SnS2 in Ibam
functional: r²SCAN+rVV10 shifted to the HSE06 gap
refractive index extrapolated to infinite wavelength: 2.27
high-frequency relative permittivity: 5.15
RI at 589 nm: 2.40
long-wavelength Δn: 0.291
optical birefringence at 589 nm: 0.308
Abbe coefficient: 13
observed: SnS2 (CdI2 type, P-3m1): refractive index = 2.72 (single crystal, at 2100 nm, in the basal plane, 300 K, reflectivity), size of the birefringence = 0.69 (single crystal, at 690 nm); SnS2 (P-3m1): electronic permittivity = 7.6 (in the basal plane)

C12H32N2O9 in C2
functional: r²SCAN+rVV10
elastic tensor component C11: 47.4 GPa
elastic tensor component C12: 17.7 GPa
elastic tensor component C13: 9.6 GPa
elastic tensor component C22: 40.2 GPa
elastic tensor component C23: 7.8 GPa
elastic tensor component C33: 16.4 GPa

Rh5Ge3 in Pbam, no. 55
functional: r²SCAN
compression modulus: 183 GPa

bcc Mo(110) on cubic CaO(100), coincidence cell 2
functional: r²SCAN+rVV10
remark: this method failed a lab check: work of separation
ideal work of separation: 1.02 J m-2

Heusler GaVCo2
functional: r²SCAN
unscreened free-electron (Drude) plasma energy: 2.81 eV
position of the lowest plasmon resonance: 16.88 eV
solar absorptance αs (opaque): 43 %
luminous transmittance T_lum for a 10 nm thin film: 7 %
interband ε2 averaged over 800–2500 nm: 14

CoLaGe in P4/nmm, no. 129, temperature: 1200
functional: PET-OMat, by classical dynamics at 300 K
linear expansion coefficient α at 300 K from uMLIP molecular dynamics: 10.4 ppm/K

SrY2O4 in Cmcm, at 300 K
functional: r²SCAN
κph ∥ a: 11 W m-1 K-1
lattice thermal conductivity along the b axis: 7.5 W m-1 K-1
lattice thermal conductivity along [001]: 6.2 W m-1 K-1
observed: SrY2O4 (Pnma): thermal conductivity = 7.6 W/(m K) (polycrystal, 300 K, 98.8% dense, laser flash)

Pt5Mo in P2/m, no. 10
functional: PBEsol+DMFT
largest long-lived d-shell local moment in the paramagnetic state: 0.317 Bohr magnetons
max. d-shell μ_inst: 1.824 Bohr magnetons
mass enhancement m*/m: 1.077